DFT results

[a learned potential, harmonic, on a structure that the potential relaxed and DFT didn't] Li2WO4·H2O (P21): ω_upper/ω_lower of the lowest phonon gap (MLIP, 1 if none) = 1.02, zero-point energy from a machine-learned potential = 123.1 meV per atom, vibrational entropy at 298 K from a machine-learning potential = 181 J/(mol K)
[LDA] BN (boron nitride) (F-43m): average linear CTE at room temperature = 1.523 ×10⁻⁶ K⁻¹, overall Grueneisen parameter (T = 300 K) = 0.813, heat capacity at room temperature under constant pressure = 15.736 J/(mol K), third-law entropy at 298.15 K = 6.360 J/(mol K) [measured: linear thermal expansion coefficient = 4.8 10⁻⁶/K (zincblende, 294 to 773 K), heat capacity = 14.9 J/(mol K) (cubic, 300 K); BN (hexagonal, P63/mmc): standard entropy = 14.8 J/(mol K) (298 K)]
[a learned potential, harmonic, on a structure that the potential relaxed and DFT didn't] LiMnGeF7 (P2): ω_upper/ω_lower of the lowest phonon gap (MLIP, 1 if none) = 1, zero-point energy from a machine-learned potential = 59.0 meV per atom, vibrational entropy at 298 K from a machine-learning potential = 219 J/(mol K)
[r²SCAN, harmonic] alpha-copper(I) gallium oxide (CuGaO2): harmonic vibrational entropy at 298 K from r2SCAN = 81.6 J/(mol K), r2SCAN frequency of the softest cell-doubling mode (imaginary shown as negative) = 53 cm^-1, largest vibrational wavenumber at the Brillouin-zone centre (r2SCAN, LO shift omitted) = 726 cm^-1, phonon DOS centroid (r2SCAN) = 350 cm^-1, zero-point energy (ZPE) calculated with r2SCAN = 65.2 meV per atom, r2SCAN imaginary soft-mode frequency (most negative value, 0 if none) = 0 cm^-1 [measured: standard entropy = 83.3 J/(mol K) (298 K), highest zone-centre phonon = 729 cm⁻¹ (rhombohedral delafossite, Raman spectroscopy)]
[PBEsol] intermetallic Li2AgAl (F-43m): lowest q = 0 optical phonon frequency ν_opt (minus sign if imaginary) = 185.0 cm^-1, average linear CTE at room temperature = 21.02 ×10⁻⁶ K⁻¹, overall Grueneisen parameter (T = 300 K) = 1.469, heat capacity at room temperature under constant pressure = 90.72 J/(mol K), third-law entropy at 298.15 K = 107.16 J/(mol K)
[PET-OMAD-S (machine-learned potential)] intermetallic Al3Ag (P4/mmm): third-law entropy at 298.15 K = 124.36 J/(mol K)
[LDA] intermetallic LiCu2Al (Fm-3m): lowest q = 0 optical phonon frequency ν_opt (minus sign if imaginary) = 136.9 cm^-1, average linear CTE at room temperature = 16.85 ×10⁻⁶ K⁻¹, overall Grueneisen parameter (T = 300 K) = 1.763, heat capacity at room temperature under constant pressure = 90.12 J/(mol K), third-law entropy at 298.15 K = 109.84 J/(mol K)
[PET-OMat, harmonic, at constant volume, on a structure that the potential relaxed and DFT didn't] TlUVO6 (thallium uranium vanadium oxide) (P21/c): harmonic phonon heat capacity at 298 K calculated with a machine-learned potential = 178.2 J/(mol K)
[a learned potential, harmonic, at constant volume, on a structure that the potential relaxed and DFT didn't] Cs2AgGaF6 (cesium silver gallium fluoride) (C2/m): harmonic phonon heat capacity at 298 K calculated with a machine-learned potential = 222 J/(mol K)
[PET-OMat corrected by r²SCAN, by thermodynamic integration] DyNbO4 (dysprosium orthoniobate) (I41/a): enthalpy of fusion from a DFT-corrected potential = 134.4 kJ/mol, ΔV_fus/V (interatomic potential with DFT correction) = 11.5 %, melting point = 2158 K [measured: DyNbO4 (C2/c): melting point = 1950 °C (approximate)]
[PBEsol] chalcopyrite AgAlS2 (I-42d): lowest q = 0 optical phonon frequency ν_opt (minus sign if imaginary) = 34.82 cm^-1, average linear CTE at room temperature = 4.434 ×10⁻⁶ K⁻¹, overall Grueneisen parameter (T = 300 K) = 0.562, heat capacity at room temperature under constant pressure = 87.92 J/(mol K), third-law entropy at 298.15 K = 124.72 J/(mol K)
[PBEsol, harmonic] intermetallic RhPtSn (Pnma), element: Sn: PBEsol first phonon gap edge ratio (upper/lower, 1 if gapless) = 1, PBEsol zero-point energy = 24.0 meV per atom, vibrational entropy at 298 K (PBEsol) = 119.1 J/(mol K), normalized first moment of the Sn partial phonon DOS (PBEsol) = 150 cm^-1, mean force constant of Sn (PBEsol) = 178 N/m, 1D u_rms (Sn, 0 K, PBEsol) = 0.0347 Å
[PET-OMAD-S (machine-learned potential)] SrLiP (strontium lithium phosphide) (P63/mmc): third-law entropy at 298.15 K = 89.25 J/(mol K)
[r²SCAN, harmonic] Sc2RhSi2 (scandium rhodium silicide) (P4/mbm): upper edge divided by lower edge of the lowest-frequency gap in the r2SCAN phonon spectrum (set to 1 without a gap) = 1.11, zero-point energy (ZPE) calculated with r2SCAN = 44.5 meV per atom, harmonic vibrational entropy at 298 K from r2SCAN = 127.5 J/(mol K)
[PBEsol, quasi-harmonic to first order, at constant pressure] CaIrSi3 (calcium iridium silicide) (I4mm): isobaric heat capacity C_p at room temperature (PBEsol) = 114.5 J/(mol K)
[PBEsol, quasi-harmonic to first order, at constant pressure] intermetallic NaPbBi2 (P4/mmm): isobaric heat capacity C_p at room temperature (PBEsol) = 106.0 J/(mol K)